r2SCAN gives rock salt HfN (space group Fm-3m) a volume of 12 Å³ per atom. Experimentally, it has a volume of 11.53 Å³/atom (diffraction).

PW91 predicts that WMoSi (space group F-43m) has a density of states within about 0.2 eV of the Fermi level of 0.712 states/eV per atom and a mean Fermi velocity of 5.140 10⁵ m/s.